CaSnO3 [Imma]
functional: DFT-r2SCAN
electron density of states mass: 0.39 m_e
effective density of conduction states at 300 K: 6e+18 per cm³
distance to the next conduction band: 3.21 eV
hole mass: 2.1 m_e
hole density of states mass: 2.9 m_e
effective density of valence states at 300 K: 1.2e+20 per cm³

Sr2InGaS5 [Cmc21], at 300 K
functional: DFT-r2SCAN
frequency below which heat is carried (50%): 41 cm-1
frequency below which heat is carried (90%): 148 cm-1

Mg0.375Hg0.625Te/Cd0.4375Hg0.5625Te interface on a (001) Mg0.375Hg0.625Te substrate
functional: HSE06+SOC
electron barrier from the first layer into the second: -0.275 eV
hole barrier from the first layer into the second: -0.196 eV
calculated first layer's gap: 0.784 eV
calculated second layer's gap: 0.312 eV

RbCd(SO4)2 [P-3]
functional: DFT-HSE06
sizes of the largest moments within atomic spheres (O): 0.13 μB

As0.45Te0.55 glass
functional: r2SCAN+rVV10
remark: a learned potential made the glass; its conductivities tend to be high
Cahill-Pohl minimum thermal conductivity at 300 K: 0.25 W/(m K)
Cahill-Pohl minimum thermal conductivity at high temperature: 0.25 W/(m K)
longitudinal speed of sound: 2.22 km/s
transverse speed of sound: 1.17 km/s

Cd4ZnO5 [R3m]
functional: DFT-HSE06
calculated least direct gap: 1.10 eV
density: 6.41 g/cm³
energy above competing phases: 60 meV/atom
observed: Cd0.8Zn0.2O (alloy, Fm-3m): optical gap 2.52 eV (film, Optical gap)

YZn2 [Fd-3m]
functional: DFT-r2SCAN
calculated band gap: 0.0 eV

La0.32Zr0.29Mg0.21Hf0.18O1.63 glass
functional: r2SCAN+rVV10
remark: a learned potential made the glass; this method failed its lab check; its conductivities tend to be low
Allen-Feldman thermal conductivity at 300 K: 0.815 W/(m K)
thermal diffusivity at 300 K: 0.344 mm²/s

ZnSe, complex of a Li-for-Zn substitution and a Zn vacancy
functional: DFT-HSE06
remark: Li_Zn–v_Zn can rearrange into a lower defect; shallow levels aren't counted
highest stable charge: 0 e
lowest stable charge: -3 e

MgSeO4 [Cmcm]
functional: DFT-HSE06
calculated band gap: 5.5 eV

Ba3Pd4Zn7 [C2/m]
functional: DFT-r2SCAN
reflectance (450 nm): 48 %
reflectance (550 nm): 59 %
reflectance (633 nm): 61 %
reflectance (650 nm): 62 %

orthorhombic BaPd(010)/cubic NbRuSb(110) interface, lattice match 2
functional: r2SCAN+rVV10 with HSE06 band edges
remark: this method failed a lab check: a barrier's change between two metals on one substrate
electron barrier: 0.513 eV
hole barrier: 0.480 eV

Cs2U2NpSe6 [C2/m]
functional: r2SCAN+rVV10
sizes of spin moments (with spin-orbit coupling, U): 2.25 μB
sizes of spin moments (with spin-orbit coupling, Np): 3.53 μB
net spin moment (with spin-orbit coupling): 8.64 μB per formula unit

LaAlO3 [P21/m]
functional: DFT-PBEsol
calculated band gap: 4.3 eV
observed: LaAlO3 (perovskite): band gap 5.6 eV (d-state bandgap)

C8H8Cl2O6 [P21/c]
functional: r2SCAN+rVV10 shifted to the HSE06 gap
refractive index at long wavelengths: 1.77
electronic permittivity: 3.14
refractive index at 589 nm: 1.82
birefringence at long wavelengths: 0.356
birefringence at 589 nm: 0.409
Abbe number: 19

Ba2Au4Ge3Sb [P-4m2]
functional: DFT-r2SCAN
states at the Fermi level: 0.46 per eV per atom

Ba2ZrSnO6 [Fm-3m], neutral O vacancy, O-rich
functional: DFT-r2SCAN
formation energy: 5.2 eV

Sr2LaFe3O9 [P-3m1]
functional: r2SCAN+U
shear modulus: 98.5 GPa
Young's modulus: 248 GPa
Poisson ratio: 0.26
density: 5.96 g/cm³
hydrostatic bulk modulus: 172 GPa
universal anisotropy index: 0.06

As2O5 [P212121]
functional: DFT-r2SCAN
static dielectric constant: 9

WSTe on PtSSe
functional: r2SCAN+rVV10 with HSE06 band edges
remark: this method failed a lab check: barrier for holes
hole barrier from the lower sheet into the upper: -1.30 eV

Tl3YPu2Se6 [C2/m]
functional: r2SCAN+rVV10
volume: 29 Å³/atom

Sr3Al3Ge2SbO14 [P321], Ga-for-Ge substitution, at the defect's most favorable μ limit
functional: r2SCAN with HSE06 band edges
remark: further charges may be stable
formation energy with Fermi level at valence band top (charge +2): 1.83 eV
formation energy with Fermi level at valence band top (charge +1): 1.39 eV
formation energy with Fermi level at valence band top (charge -1): 3.19 eV

Sr2Ag3Ga4Al [P-4m2]
functional: DFT-r2SCAN
interband ε2 (3 eV): 9.1
interband ε2 (5 eV): 4.5

wurtz-stannite Li2CdSnS4, T = 300 K
functional: DFT-r2SCAN
lattice thermal conductivity: 5.6 W/(m K)
isotopically pure lattice thermal conductivity: 5.7 W/(m K)
lattice thermal conductivity in 100 nm grains: 2.9 W/(m K)
lattice thermal diffusivity: 3.5 mm²/s
isochoric heat capacity: 1.61 MJ/(m³ K)
heat capacity weighted anharmonic linewidth percent of frequency: 1.3